{"compound": "SrCu4TiO(PO4)4", "space_group": "P4212", "method": "DFT (r2SCAN)", "mn* parallel to the (001) plane [mₑ]": 8.4, "electron effective mass along [001] [mₑ]": 42}
{"compound": "tetragonal Mo5Ge3(110)/orthorhombic Si2CN4(100) interface", "method": "r2SCAN+rVV10", "remark": "this method failed a lab check: work of separation", "work of separation W_sep [J/m2]": 2.27}
{"compound": "SrReF6", "space_group": "R-3, rhombohedral", "method": "SevenNet-0+D3(BJ) (machine-learned potential)", "remark": "doubtful: it relaxed to a cell whose proportions differ from the given one's by over 8%", "min. optical phonon freq. at Γ (imag. as negative) [cm^-1]": 73.75}
{"compound": "ScFeRu", "space_group": "Imma", "system": "99Ru Mössbauer spectrum", "method": "DFT (r2SCAN)", "δ(Ru) relative to metallic Ru [mm/s]": 0.19, "e²qQ for Ru [mm/s]": -0.42, "Vzz at the Ru nucleus [×10²¹ V/m²]": -5.45, "EFG asymmetry parameter η at the Ru site": 0.27}
{"compound": "CdSe", "space_group": "P6_3mc, hexagonal", "system": "(10-11) surface plane", "method": "r2SCAN+rVV10", "remark": "may be polar", "surface energy per unit area [J/m2]": 0.69}
{"compound": "La3PtTe2", "space_group": "I4/mmm, tetragonal", "method": "DFT (PBEsol)", "C33 [GPa]": 139.0, "C44 [GPa]": 18.72, "Poisson's ratio (Hill)": 0.313, "longitudinal sound speed in the polycrystalline material [km s⁻¹]": 3.553, "polycrystalline shear wave velocity [km s⁻¹]": 1.853, "Debye characteristic temperature from elastic data [K]": 196.7}
{"compound": "Pd5AlSn", "space_group": "P4/mmm, tetragonal", "method": "DFT (r2SCAN)", "unscreened Drude plasma energy [eV]": 5.18, "lowest bare plasma energy over all polarisations [eV]": 4.94, "negative of the ratio of the real to the imaginary part of the permittivity at 633 nm": 0.43, "solar absorptance αs (opaque) [%]": 36, "fraction of daylight transmitted by a 10-nm-thick film [%]": 20, "width of the hyperbolic frequency range [eV]": 0.00}
{"compound": "Mg3Zr2TiN6", "space_group": "C2/m, monoclinic", "method": "BLYP", "formation enthalpy [eV per atom]": -1.39}
{"compound": "FeSn2F6", "space_group": "P-1, triclinic", "method": "r2SCAN+U+rVV10", "hull distance [meV atom⁻¹]": 85, "mass per unit volume [g/cm^3]": 5.16, "formation enthalpy with spin-orbit coupling [eV per atom]": -2.370}
{"compound": "Cs2TiO2S", "space_group": "Cmcm, orthorhombic", "method": "DFT (r2SCAN)", "Vzz at the Cs nucleus [×10²¹ V/m²]": -5.71, "EFG asymmetry parameter η at the Cs site": 0.74, "Cs quadrupolar coupling magnitude [MHz]": 0.473, "max. NQR freq. (Cs) [MHz]": 0.096, "Vzz at the Ti nucleus [×10²¹ V/m²]": 7.83, "EFG asymmetry parameter η at the Ti site": 0.37}
{"compound": "C14H8CuF4N4O4", "space_group": "P-1", "method": "r2SCAN+rVV10", "effective mass of electrons at an angle of 2° to [110] [mₑ]": 6.6}
{"compound": "K3PuCl6", "space_group": "R-3, rhombohedral", "method": "r2SCAN+U", "chlorine 3p band centre (filled states only, valence band top at zero) [eV]": -2.68}
{"compound": "InGa2AlP4", "space_group": "I-42m, tetragonal", "method": "DFT (r2SCAN)", "mass per unit volume [g/cm^3]": 3.899, "mean distance to the closest neighbouring atom [Å]": 2.387, "lattice parameter a [Å]": 5.564, "c [Å]": 11.14, "average P-site bond length (4 nearest neighbors) [Å]": 2.413}
{"compound": "AgAuTe", "space_group": "C2/m, monoclinic", "system": "CB electrons", "method": "HSE06+SOC", "Seebeck coefficient α for a doping density of 1e+18/cm³ at 900 K [μV K⁻¹]": 16, "Seebeck coefficient α for a doping density of 1e+19/cm³ at 900 K [μV K⁻¹]": 15, "Seebeck coefficient α for a doping density of 1e+20/cm³ at 900 K [μV K⁻¹]": 12, "Seebeck coefficient α for a doping density of 1e+21/cm³ at 900 K [μV K⁻¹]": -23}
{"compound": "Tl2NpF6", "space_group": "Cmcm, orthorhombic", "method": "DFT (r2SCAN)", "formation enthalpy [eV per atom]": -3.11}
{"compound": "Gd11Y5O24", "space_group": "C2, monoclinic", "system": "neutral O vacancy, 4c position, (x, y, z) = (0.1, 0.35, 0.99), oxygen-rich environment", "method": "DFT (r2SCAN)", "E_f (unrelaxed) [eV]": 6.99, "change in total magnetic moment [Bohr magnetons]": 0.0}
{"compound": "Ba2SiSe5", "space_group": "Cm", "method": "DFT-LDA", "calculated smallest direct gap [eV]": 0.780}
{"compound": "Ta6C5", "space_group": "C2/m, monoclinic", "method": "DFT (r2SCAN)", "mass per unit volume [g/cm^3]": 14.45, "mean distance to the closest neighbouring atom [Å]": 2.155, "lattice parameter a [Å]": 5.445, "b lattice parameter [Å]": 9.443, "c [Å]": 5.439, "conventional-cell β [°]": 109.7}
{"compound": "NpS3", "space_group": "P2_1/m, monoclinic", "method": "r2SCAN+rVV10", "closest S–S contact distance [Å]": 2.06, "Np–S nearest-neighbor distance [Å]": 2.76}
{"compound": "C12H11CuIN3S2", "space_group": "P-1", "method": "r2SCAN+rVV10", "number of electrons in occupied 3d states per Cu atom": 9.8, "copper 3d band centre (filled states only, valence band top at zero) [eV]": -1.08, "number of electrons in occupied 2p states per C atom": 2.6, "carbon 2p band centre (filled states only, valence band top at zero) [eV]": -6.45, "number of electrons in occupied 2p states per N atom": 3.3, "nitrogen 2p band centre (filled states only, valence band top at zero) [eV]": -5.32}
{"compound": "C12H12BN8Tl", "space_group": "P-1, triclinic", "system": "(100) surface plane, outermost layer Tl, subsurface H", "method": "r2SCAN+rVV10", "surface energy per unit area [J/m2]": 0.28}
{"compound": "SrScO(BO3)", "space_group": "Pnma, orthorhombic", "system": "evaluated at temperature T = 300 K", "method": "DFT (r2SCAN)", "50% thermal conductivity accumulation frequency [cm^-1]": 74, "90% thermal conductivity accumulation frequency [cm^-1]": 195}
{"compound": "AgIn3As2Se2", "space_group": "P-4m2, tetragonal", "method": "the study of doping limits (r2SCAN, against HSE06's band edges)", "n-type doping limit (E_CBM − EF) [eV]": -0.65}
{"compound": "L21 MnCo2Ge", "method": "DFT (r2SCAN)", "electronic DOS in a window of about ±0.4 eV centered on the Fermi energy [states/eV per atom]": 0.373, "spin polarisation near the Fermi level [%]": 57.75, "maximum site-projected spin moment [Bohr magnetons]": 3.257, "measured": "ordered moment = 3.25 μB (for Mn, XMCD)"}